Calculated properties

Ca3Gd9Al13Si7O44N4 (space group C2) was studied in PBEsol ΔSCF, scaled to measurement, where its E_abs(Ce³⁺, lowest 4f→5d) equals 2.02 eV and its photon energy of Ce(III) 5d-4f luminescence equals 1.67 eV.
Within revPBE0, ordered Al2Se1.5S1.5 (space group Cm) (+1% [001] uniaxial strain, lateral dimensions fixed) is found to have a calculated VBM–CBM gap of 3.1 eV.
Within r2SCAN, PrVO4 (space group I41/amd) is found to have a crystal density of 4.78 g/cm³ and a decomposition energy ΔE_d (compound minus competing phases) of -257 meV per atom. When it is measured, the density is 4820 kg/m³.
beta-mercury(II) sulfide (+3% biaxial (001) strain at constant perpendicular cell length) was studied in PET-OMAD-S+D3(BJ) (machine-learned potential), where its frequency of the lowest Γ-point optical mode (negative values denote imaginary frequencies) equals 151.2 cm⁻¹.
BiMgIrO6 (space group P-31c) was studied in r2SCAN, where its mean Bi on-site force constant equals 304 N/m, its mean Mg on-site force constant equals 90 N/m, its mean Ir on-site force constant equals 764 N/m and its mean O on-site force constant equals 200 N/m.
CrFe5Co6 (space group Immm) was studied in r2SCAN, where its saturation magnetic polarisation J_s equals 2.34 T and its electron spin polarisation at ε_F equals 67 %.
Y4PtPTe2 (space group P2/m) was studied in r²SCAN+rVV10 (remark: metallic, and in good metals electrons carry most of the heat), where its K/G equals 1.95, its longitudinal sound velocity equals 4.30 km s⁻¹, its shear-wave speed c_s equals 2.38 km s⁻¹, its average sound velocity equals 2.65 km s⁻¹, its θ_D equals 265 K and its lower limit of lattice thermal conductivity equals 0.57 W m⁻¹ K⁻¹.
hexaindium heptasulfide (space group P21/m) (+0.8% uniaxial deformation along [010]) was studied in r2SCAN, where its unit-cell edge length a equals 9.158 Å, its unit cell dimension b equals 3.940 Å, its unit-cell parameter c equals 17.32 Å, its crystal density equals 4.963 g/cm³, its avg. NN distance r_NN equals 2.604 Å and its shortest bond length from In to its first coordination sphere equals 2.526 Å. Measurements on In6S7 (P21/m) find a = 9.088 Å (on the paper's own axes).
Within r2SCAN, LuAlB4 (space group Pbam) is found to have a maximum ρλ over the transport axes of 34.4 ×10⁻¹⁶ Ω m².
Within r2SCAN, Ho5Zr3Ni16As12 (space group P-62m) is found to have a heat of formation of -0.9 eV atom⁻¹.
barium selenite (space group P21/c) was studied in r2SCAN, where its effective hole mass along a direction 2° from the a axis equals 2.1 m0, its hole effective mass along the b axis equals 24 m0 and its hole effective mass at 2° from the c* axis equals 39 m0.
Within PBEsol, Ba2LaTaO6 (space group P21/c) (+2.25% [001]/[010] shear strain) is found to have a strain energy per atom of 0.948 meV per atom and a tangential stress of 0.850 GPa.
La6PdAg5 (space group Cmmm) was studied in r2SCAN, where its C44 equals 15.7 GPa, its C55 equals 18.2 GPa and its C66 equals 13.2 GPa.
NH4BAsO4F (space group Cc) was studied in r2SCAN (remark: signs depend on the cell's orientation), where its second-harmonic generation coefficient d12 equals -1.30 pm/V, its second-harmonic generation coefficient d32 equals 0.80 pm/V, its second-harmonic generation coefficient d13 equals 0.74 pm/V, its second-harmonic generation coefficient d31 equals 0.56 pm/V, its second-harmonic generation coefficient d11 equals -0.48 pm/V and its second-harmonic generation coefficient d33 equals 0.26 pm/V.
P-type transport in Ba2LaSbO6 (space group C2/m) was studied in HSE06 + spin-orbit coupling (remark: The holes are so heavy that they may hop rather than move in bands, which the calculation assumes), where its peak thermoelectric power factor per relaxation time at 300 K equals 24 ×10¹⁰ W/(m K² s), its peak thermoelectric power factor per relaxation time at 600 K equals 28 ×10¹⁰ W/(m K² s) and its peak thermoelectric power factor per relaxation time at 900 K equals 32 ×10¹⁰ W/(m K² s).
Within r²SCAN+U, Ba2CrTaO6 (space group Fm-3m) is found to have a ΔE_hull of 0.0 meV per atom, a crystal density of 7.65 g/cm³ and a heat of formation with spin-orbit effects included of -3.175 eV atom⁻¹.